Computed values

crystal & symmetry & system & measured & theory & calculated bandgap energy [eV] \\
\hline
MgGeN2 & R-3m & - & MgGeN2 (Pna21): band gap 4.28 eV (film, optical transmittance) & HSE06@PBE & 3.6 \\
Co3Au & Pm-3m & +4.5% uniaxial strain along [111] & - & DFT-PBEsol & 0.0 \\
KAlGe & #129 & - & - & DFT-HSE06 & 0.0 \\
Cs$_{6}$S$_{11}$ & #1 & - & - & DFT-HSE06 & 2.5 \\